{"compound": "Zr₂RhAu", "space_group": "Amm2", "method": "r²SCAN", "V/N [A^3/atom]": 19}
{"compound": "NaAm(CO₃)₂", "space_group": "Pmc2₁", "method": "r²SCAN", "total magnetic moment per atom [μ_B/atom]": 0.0}
{"compound": "half-Heusler LiMgP", "space_group": "F-43m", "method": "HSE", "calculated minimum direct band gap [eV]": 3.16}
{"compound": "Hf₂IrAl₃", "space_group": "R-3m", "system": "neutral v_Ir center, 24-atom supercell, elemental reference states", "method": "MACE-MPA-0 (machine-learned potential)", "defect formation enthalpy ΔH_f [eV]": 3.3}
{"compound": "ScTiPt₆", "space_group": "P4/mmm", "method": "r²SCAN", "electronic DOS at the Fermi energy [per eV per atom]": 0.43}
{"compound": "Ir dopant on the interfacial Ni site of the NiSi₂(001)/Si(001) contact", "system": "1.69 x 10^14 cm^-2", "method": "r²SCAN", "remark": "an idealized interface; this method failed its lab check", "electron Schottky barrier height [eV]": 0.24, "p-type Schottky barrier height [eV]": 0.54}
{"compound": "TiNi₂ZnAl₄", "space_group": "I4/mmm", "method": "r²SCAN", "absorption cross section per unit volume of a small sphere in water from 400 to 700 nm [μm²/μm³]": 12, "absorption cross section per unit volume of a small sphere in water from 700 to 1350 nm [μm²/μm³]": 5.6}
{"compound": "NiPtCu", "space_group": "Imm2", "method": "r²SCAN", "nearest-neighbour bond length d(Pt–Cu) [Å]": 2.58, "nearest-neighbour bond length d(Ni–Cu) [Å]": 2.60}
{"compound": "LaNi₂Si", "space_group": "R-3m", "method": "r²SCAN", "absorption cross section per unit volume of a small sphere in water from 400 to 700 nm [μm²/μm³]": 21, "absorption cross section per unit volume of a small sphere in water from 700 to 1350 nm [μm²/μm³]": 5.3}
{"compound": "Ba2UN3", "space_group": "Cmme", "system": "(010) surface", "method": "r²SCAN", "γ_surf [J/m²]": 0.5}
{"compound": "Fe₃Co₄Sn₂", "space_group": "P-3m1", "system": "lattice parameters set to Fe₃Co₄Ge₂ values", "method": "GGA-PBEsol", "average distance from each atom to its closest neighbor [Å]": 2.419, "mean Sn-site bond distance (CN = 8) [Å]": 2.449}
{"compound": "platinum diarsenide", "space_group": "C2/c", "method": "HSE", "calculated energy band gap [eV]": 1.2, "measured": "PtAs2 (Pa-3): band gap 0.8 eV (polycrystal, thermal gap, approximate, sintered sample, from 700-1000 K data, resistivity vs temperature)"}
{"compound": "junction between β-Al₀.₇₅In₀.₂₅GaO₃ and β-Al₀.₅Ga₁.₅O₃ grown on β-Al₀.₇₅In₀.₂₅GaO₃(001)", "method": "a dielectric-dependent hybrid with spin–orbit coupling", "remark": "this method failed a lab check: barrier for holes", "valence band offset E_v(first layer) − E_v(second layer) [eV]": -0.053}
{"compound": "BaHgGeS4", "space_group": "Ama2", "method": "r2SCAN+rVV10", "zz component of the Ba electric-field-gradient tensor in its principal axis system [×10²¹ V/m²]": 5.58, "barium electric field gradient (EFG) asymmetry parameter": 0.91, "magnitude of e²qQ/h at the Ba site [MHz]": 31.8, "max. NQR freq. (Ba) [MHz]": 18.0, "zz component of the Ge electric-field-gradient tensor in its principal axis system [×10²¹ V/m²]": -3.57, "germanium electric field gradient (EFG) asymmetry parameter": 0.53}
{"compound": "ordered Cd₀.₂₅Zn₀.₇₅Se₀.₅Te₀.₅", "space_group": "Cm", "system": "(001) biaxial strain, ε_∥ = +3.6%, ε_⊥ = 0", "method": "Stillinger-Weber (force field)", "lowest zone-center optical phonon frequency (negative if imaginary) [cm^-1]": 69.61}
{"compound": "Pt₆ZnGa", "space_group": "P4/mmm", "method": "r²SCAN", "enthalpy of formation [eV per atom]": -0.4}
{"compound": "Hf₂ZrN", "space_group": "Cmmm", "method": "r²SCAN", "room-temperature resistivity [uOhm cm]": 25}
{"compound": "lanthanum selenite", "space_group": "Pnma", "system": "Hᵢ center, in the growth environment that most promotes this defect", "method": "r2SCAN with HSE06 band edges", "midgap formation energy [eV]": 0.92}
{"compound": "Sc₃TiNi₄", "space_group": "P4/mmm", "method": "r²SCAN", "nearest-neighbour bond length d(Ti–Ni) [Å]": 2.56, "nearest-neighbour bond length d(Sc–Ni) [Å]": 2.70}
{"compound": "Rb₂RuI₂Cl₄", "space_group": "C2/m", "method": "r2SCAN+rVV10", "separation of the two highest valence bands in the VBM spin channel [eV]": 0.38}
{"compound": "AgNi2VS4", "space_group": "P-42m", "system": "at 600 K", "method": "r²SCAN", "lattice thermal conductivity κ_L of an individual 100 nm crystallite along the a axis [W/(m·K)]": 0.76, "intragrain lattice thermal conductivity along b for a grain size of 100 nm [W/(m·K)]": 0.76, "c-axis lattice thermal conductivity of a single 100 nm grain [W/(m·K)]": 0.54}
{"compound": "Sc₃Rh₂Pd", "space_group": "P4/mmm", "method": "r²SCAN", "average atomic basin volume of scandium from Bader analysis [Å3]": 10.4, "average atomic basin volume of rhodium from Bader analysis [Å3]": 23.6, "average atomic basin volume of palladium from Bader analysis [Å3]": 23.7}
{"compound": "Zr₆RhAu₅", "space_group": "C2/m", "method": "r²SCAN", "average atomic basin volume of zirconium from Bader analysis [Å3]": 14.7, "average atomic basin volume of rhodium from Bader analysis [Å3]": 22.7, "average atomic basin volume of gold from Bader analysis [Å3]": 24.4}
{"compound": "Li₄Al₃Ge₃O₁₂I", "space_group": "P-43n", "method": "r²SCAN", "elastic stiffness C11 [GPa]": 83.6, "elastic stiffness C12 [GPa]": 44.0, "elastic stiffness C44 [GPa]": 40.2}
{"compound": "BaGa₂Sb₂O₇", "space_group": "R32", "method": "r²SCAN", "vibrational contribution to the free energy at 50 K [meV/atom]": 59, "vibrational contribution to the free energy at 100 K [meV/atom]": 56, "vibrational contribution to the free energy at 200 K [meV/atom]": 40, "vibrational contribution to the free energy at 298 K [meV/atom]": 17, "vibrational contribution to the free energy at 600 K [meV/atom]": -92, "vibrational contribution to the free energy at 1000 K [meV/atom]": -292}
{"compound": "BiMg₂O₂(PO₄)", "space_group": "Cmcm", "method": "r²SCAN", "V/N [A^3/atom]": 12, "measured": "BiMg2O2(PO4) (Pnma): volume 12.25 Å³/atom (diffraction)"}
{"compound": "TlCu(SeO4)(OH)", "space_group": "P21/m", "method": "r2SCAN+rVV10", "enthalpy of formation [eV per atom]": -0.9}
{"compound": "ordered Ga₀.₂₅Al₀.₇₅P₀.₂₅As₀.₇₅", "space_group": "Amm2", "system": "In_Al center (next to 4 As), 1-in-18 replacement", "method": "GGA-PBEsol", "remark": "doubtful: it relaxed to a cell whose proportions differ from the given one's by over 8%", "energy of substitution [eV]": 0.7}
{"compound": "LiEu₂H₄", "space_group": "I4/mmm", "method": "r²SCAN", "mean Bader effective charge Q_B of Li [e]": 0.86, "mean Bader effective charge Q_B of Eu [e]": 1.13, "mean Bader effective charge Q_B of H [e]": -0.78}
{"compound": "V₄MoSi₃", "space_group": "I4/mcm", "method": "SevenNet-l3i5 (machine-learned potential)", "V/N [A^3/atom]": 13}
{"compound": "sodium hexachlorostannate", "space_group": "P2₁/c", "method": "r2SCAN+rVV10", "energy above the ground-state hull [meV/atom]": 0.0, "cohesive energy E_c [eV per atom]": 3.17, "density ρ [g/cm^3]": 2.89, "energy of formation including the spin-orbit interaction [eV per atom]": -1.661}
{"compound": "HfCuAl", "space_group": "Amm2", "method": "r²SCAN", "calculated energy band gap [eV]": 0.0}